First-principles data

At the r2SCAN level, orthorhombic HfZrZn2Ga (#38) shows a R(450 nm) of 49 %, a R(550 nm) of 49 %, a R(633 nm) of 51 % and a R(650 nm) of 51 %.
At the r2SCAN level, a monoclinic BaIn2O4(001) slab (#14) (outermost layer O, subsurface BaIn2O2) shows a position of filled surface states above the valence band edge of 0.17 eV and a scalar surface stress ½ Tr f (positive if tensile) of 0.5 N/m.
At the r2SCAN level, Zn2GaTaN4 (Pmn21) shows a mean onsite force constant of the zinc atoms of 146 N/m, a mean onsite force constant of the gallium atoms of 268 N/m, a mean onsite force constant of the tantalum atoms of 610 N/m and a mean onsite force constant of the nitrogen atoms of 278 N/m.
At the r2SCAN level, rhombohedral Ag3NiSb3S8 (#166) shows a main component Vzz of the EFG tensor at Sb of 5.35 ×10²¹ V/m², an asymmetry parameter η of the Sb EFG tensor of 0.51, a magnitude of CQ(Sb) of 70.2 MHz and a highest ν_NQR(Sb) of 20.1 MHz.
At the HSE06 level, a native strontium interstitial in orthorhombic SrCa3Te4 (#65) (remark: further charges may be stable) shows a charge-state transition level (+2/+1) referenced to the VBM of 2.14 eV, a charge-state transition level (+2/+1) under the CBM of 0.17 eV, a charge-state transition level (+1/0) referenced to the VBM of 2.27 eV and a charge-state transition level (+1/0) under the CBM of 0.04 eV.
According to HSE06, O vacancy in La2Ag2O2TeSe (P4mm) (remark: further charges may be stable) has a charge-state transition level (+2/+1) referenced to the VBM of 0.84 eV, a charge-state transition level (+2/+1) under the CBM of 1.20 eV, a charge-state transition level (+1/0) referenced to the VBM of 1.76 eV and a charge-state transition level (+1/0) under the CBM of 0.29 eV.
At the r2SCAN level, half-Heusler ErAuSn (#216) shows a per-axis rms displacement of Er atoms from equilibrium at 0 K of 0.032 Å, a per-axis rms displacement of Au atoms from equilibrium at 0 K of 0.033 Å and a per-axis rms displacement of Sn atoms from equilibrium at 0 K of 0.035 Å.
According to r2SCAN, KSrNb2O6F (Immm) has a stiffness matrix element C11 of 216 GPa, a stiffness matrix element C12 of 42.0 GPa, a stiffness matrix element C13 of 42.0 GPa, a stiffness matrix element C22 of 228 GPa, a stiffness matrix element C23 of 47.1 GPa and a stiffness matrix element C33 of 74.7 GPa.
At the r2SCAN level, a monoclinic TiNb2C2(131) slab (#15) shows an E_vac − EF of 3.9 eV.
At the r2SCAN level, Ru2Ir3 (C2/c) shows an average Bader charge of Ru of 0.28 e and an average Bader charge of Ir of -0.19 e.
According to r2SCAN+SOC, a tetragonal V8Ir(100) slab (#139) (4.4 Å thick layer) has a N(E) within ~0.2 eV of EF of 1.744 states/eV per atom.
According to SevenNet-l3i5 (machine-learned potential), orthorhombic Ga2S2Te (#71) has an average volume per atom of 24 A^3/atom.
At the r2SCAN+rVV10 level, rhombohedral CuAlP2S6 (#146) shows an average phonon frequency of the Cu atoms of 131 cm^-1, an average phonon frequency of the Al atoms of 258 cm^-1, an average phonon frequency of the P atoms of 411 cm^-1 and an average phonon frequency of the S atoms of 262 cm^-1.
According to r2SCAN shifted to the HSE06 gap, monoclinic K5BiO5 (#5) has a calculated energy difference ΔE (absorption onset minus band gap) of 0.42 eV, a photon energy hν at the 10 per micron onset of direct absorption of 3.38 eV, a direct absorption coefficient at 589 nm of 0.00 per μm and a limiting efficiency of a 0.5-micrometre-thick solar cell based on the direct absorption spectrum of 5.2 %.
According to r2SCAN, tetragonal Mg2B24C (#118) has an average volume per atom of 8 A^3/atom.
According to r2SCAN, Zr2Co2In (Cmmm) has a d(log moment)/d(log volume) of 1.40 and a K of 115 GPa.
At the BLYP level, cubic YAl2 (#227) shows a heat of formation of -0.5 eV/atom. As measured, it has a formation enthalpy of -160.4 kJ/mol (Calvet calorimetry).
At the r2SCAN level, tetragonal SrMg4In4 (#137) shows a real relative permittivity (n² − k²) at 633 nm of -16 and an imaginary dielectric function ε2(633 nm) of 27.
At the r2SCAN+rVV10 level, monoclinic Pd3IrTe8 (#12) shows a spectral extent of optical hyperbolicity of 0.00 eV and a mean interband ε″ (800–2500 nm) of 48.
At the r2SCAN+U level, CuMn4O8 (C2/m) shows a calculated direct band gap deformation potential ∂Eg,dir/∂ln V of 4.20 eV, a d(log moment)/d(log volume) of 0.20 and a K of 60.9 GPa.
According to r2SCAN, Hf5Ge4 (Pnma) has a Hf 5d PDOS at EF (states/eV/Hf atom) of 0.54, a Ge 4s PDOS at EF (states/eV/Ge atom) of 0.008 and a Ge 4p PDOS at EF (states/eV/Ge atom) of 0.083.
According to r2SCAN + SOC, trigonal BaCa2Sb2 (#164) has an energy separation of the spin-split valence bands of 0.00 meV, a coefficient α of the SOC-induced valence-band spin splitting of 0.00 eV Å, an energy separation of the spin-split conduction bands of 0.00 meV and a conduction band spin splitting parameter αc of 0.00 eV Å.
At the r2SCAN level, rhombohedral Li3Pa3USe8 (#166) shows an electron occupation of the 4p subshell per selenium atom of 4.5 and a normalized first moment of the occupied Se 4p projected density of states about EF of -3.67 eV.
According to r2SCAN, monoclinic Zr2Nb2C3 (#12) has a r2SCAN work of adhesion to Ru(0001) of 3.45 J/m^2.